First-principles data

Formula; Symmetry; Functional; Result; experimental value
Co2Pt3Zn; P4/mmm; r²SCAN; "energy above the convex hull 19 meV per atom; cohesive energy (E_coh) 4.94 eV per atom; DOS(EF) 0.55 per eV per atom; bare electronic specific heat coefficient γ 7.80 mJ/(mol K²); crystal density 15.58 g/cm^3; formation energy per atom including spin-orbit coupling -0.266 eV per atom"; -
Mn1 N1 Ni2 Rh1; No. 123; r²SCAN; "energy above the convex hull 89 meV per atom; cohesive energy (E_coh) 4.70 eV per atom; DOS(EF) 0.69 per eV per atom; bare electronic specific heat coefficient γ 8.15 mJ/(mol K²); crystal density 8.71 g/cm^3"; -
As2 Co1 Sc1; No. 129; r²SCAN; "energy above the convex hull 134 meV per atom; cohesive energy (E_coh) 4.39 eV per atom; DOS(EF) 0.56 per eV per atom; bare electronic specific heat coefficient γ 5.24 mJ/(mol K²); crystal density 6.46 g/cm^3"; -
As1 S3 Sc6 Se2; No. 12; r²SCAN; "energy above the convex hull 28 meV per atom; cohesive energy (E_coh) 5.36 eV per atom; DOS(EF) 0.44 per eV per atom; bare electronic specific heat coefficient γ 12.5 mJ/(mol K²); crystal density 4.36 g/cm^3"; -
Heusler Ni2ZrGa; Fm-3m; r²SCAN; "energy above the convex hull 66 meV per atom; cohesive energy (E_coh) 5.00 eV per atom; DOS(EF) 0.80 per eV per atom; bare electronic specific heat coefficient γ 7.56 mJ/(mol K²); crystal density 8.30 g/cm^3"; Sommerfeld coefficient 17.32 mJ/(mol K²) (below 4 K, from the heat capacity, on a polycrystal)
PrMo₆Se₈ Chevrel phase; -; r²SCAN; "energy above the convex hull 0.0 meV per atom; DOS(EF) 0.56 per eV per atom; bare electronic specific heat coefficient γ 19.7 mJ/(mol K²); crystal density 7.06 g/cm^3"; -
Ge1 Hf1 Te1; No. 129; r²SCAN+rVV10; "energy above the convex hull 14 meV per atom; cohesive energy (E_coh) 5.18 eV per atom; DOS(EF) 0.12 per eV per atom; bare electronic specific heat coefficient γ 0.84 mJ/(mol K²); crystal density 9.92 g/cm^3; formation energy per atom including spin-orbit coupling -0.760 eV per atom"; density 9.88 g/cm³ (tetragonal, X-ray density)
Ba2 In3 Sr2; No. 166; r²SCAN; "energy above the convex hull 49 meV per atom; cohesive energy (E_coh) 2.59 eV per atom; DOS(EF) 0.49 per eV per atom; bare electronic specific heat coefficient γ 8.12 mJ/(mol K²); crystal density 4.62 g/cm^3"; -
Ba5 Cu1; No. 8; r²SCAN; "energy above the convex hull 53 meV per atom; cohesive energy (E_coh) 2.31 eV per atom; DOS(EF) 0.57 per eV per atom; bare electronic specific heat coefficient γ 8.04 mJ/(mol K²); crystal density 3.68 g/cm^3"; -
Mo1 Ta4; No. 87; r²SCAN; "energy above the convex hull 0.0 meV per atom; cohesive energy (E_coh) 7.59 eV per atom; DOS(EF) 1.02 per eV per atom; bare electronic specific heat coefficient γ 12.05 mJ/(mol K²); crystal density 15.53 g/cm^3; formation energy per atom including spin-orbit coupling -0.106 eV per atom"; -
TaMoNi6; Pmm2; r²SCAN; "energy above the convex hull 0.0 meV per atom; cohesive energy (E_coh) 5.39 eV per atom; DOS(EF) 0.66 per eV per atom; bare electronic specific heat coefficient γ 12.40 mJ/(mol K²); crystal density 11.1 g/cm^3; formation energy per atom including spin-orbit coupling -0.200 eV per atom"; -
La5 Ni1 Sn2; No. 55; r²SCAN; "energy above the convex hull 0.0 meV per atom; cohesive energy (E_coh) 4.50 eV per atom; DOS(EF) 0.67 per eV per atom; bare electronic specific heat coefficient γ 12.64 mJ/(mol K²); crystal density 6.47 g/cm^3; formation energy per atom including spin-orbit coupling -0.649 eV per atom"; -
Cu1 Pd2 Sc1; No. 123; r²SCAN; "energy above the convex hull 4 meV per atom; cohesive energy (E_coh) 4.74 eV per atom; DOS(EF) 0.25 per eV per atom; bare electronic specific heat coefficient γ 2.32 mJ/(mol K²); crystal density 8.92 g/cm^3"; -
MgRhIn3; Cmcm; r²SCAN; "energy above the convex hull 126 meV per atom; cohesive energy (E_coh) 3.11 eV per atom; DOS(EF) 0.37 per eV per atom; bare electronic specific heat coefficient γ 4.30 mJ/(mol K²); crystal density 7.42 g/cm^3"; -
Al2 Cu9 Nd1; No. 141; r²SCAN; "energy above the convex hull 17 meV per atom; DOS(EF) 0.50 per eV per atom; bare electronic specific heat coefficient γ 14.2 mJ/(mol K²); crystal density 7.68 g/cm^3"; -
FeIr4CuGa2; P4/mmm; r²SCAN; "energy above the convex hull 13 meV per atom; cohesive energy (E_coh) 5.62 eV per atom; DOS(EF) 0.39 per eV per atom; bare electronic specific heat coefficient γ 7.28 mJ/(mol K²); crystal density 15.84 g/cm^3; formation energy per atom including spin-orbit coupling -0.262 eV per atom"; -
Hf2 Mg2 Ti1; No. 139; r²SCAN; "energy above the convex hull 33 meV per atom; cohesive energy (E_coh) 4.14 eV per atom; DOS(EF) 0.65 per eV per atom; bare electronic specific heat coefficient γ 7.65 mJ/(mol K²); crystal density 7.09 g/cm^3; formation energy per atom including spin-orbit coupling 0.024 eV per atom"; -
Mg4 Pt2 Y5; No. 55; r²SCAN; "energy above the convex hull 0.0 meV per atom; cohesive energy (E_coh) 4.14 eV per atom; DOS(EF) 0.88 per eV per atom; bare electronic specific heat coefficient γ 22.9 mJ/(mol K²); crystal density 5.60 g/cm^3; formation energy per atom including spin-orbit coupling -0.601 eV per atom"; -
Cu3 Pt12 Rh1; No. 123; r²SCAN; "energy above the convex hull 5 meV per atom; cohesive energy (E_coh) 5.44 eV per atom; DOS(EF) 0.92 per eV per atom; bare electronic specific heat coefficient γ 34.6 mJ/(mol K²); crystal density 18.77 g/cm^3; formation energy per atom including spin-orbit coupling -0.096 eV per atom"; -
Hf4 Rh1 Zn1; No. 123; r²SCAN; "energy above the convex hull 0.0 meV per atom; cohesive energy (E_coh) 5.83 eV per atom; DOS(EF) 0.56 per eV per atom; bare electronic specific heat coefficient γ 7.86 mJ/(mol K²); crystal density 12.81 g/cm^3; formation energy per atom including spin-orbit coupling -0.439 eV per atom"; -
As5 Ba8 O1; No. 82; r²SCAN+rVV10; "energy above the convex hull 115 meV per atom; cohesive energy (E_coh) 4.04 eV per atom; DOS(EF) 0.69 per eV per atom; bare electronic specific heat coefficient γ 22.8 mJ/(mol K²); crystal density 5.29 g/cm^3"; -
Hf1 Rh6 Si4; No. 187; r²SCAN; "energy above the convex hull 0.0 meV per atom; cohesive energy (E_coh) 6.19 eV per atom; DOS(EF) 0.33 per eV per atom; bare electronic specific heat coefficient γ 8.5 mJ/(mol K²); crystal density 9.79 g/cm^3; formation energy per atom including spin-orbit coupling -0.940 eV per atom"; -
Ba3CaLa2Cu6O14; Cmm2; r²SCAN; "energy above the convex hull 21 meV per atom; cohesive energy (E_coh) 5.08 eV per atom; DOS(EF) 0.18 per eV per atom; bare electronic specific heat coefficient γ 11.2 mJ/(mol K²); crystal density 6.43 g/cm^3"; -
Ag1 Bi2 Mg5 Rh2; No. 127; r²SCAN; "energy above the convex hull 173 meV per atom; cohesive energy (E_coh) 2.89 eV per atom; DOS(EF) 0.36 per eV per atom; bare electronic specific heat coefficient γ 8.4 mJ/(mol K²); crystal density 6.94 g/cm^3; formation energy per atom including spin-orbit coupling -0.190 eV per atom"; -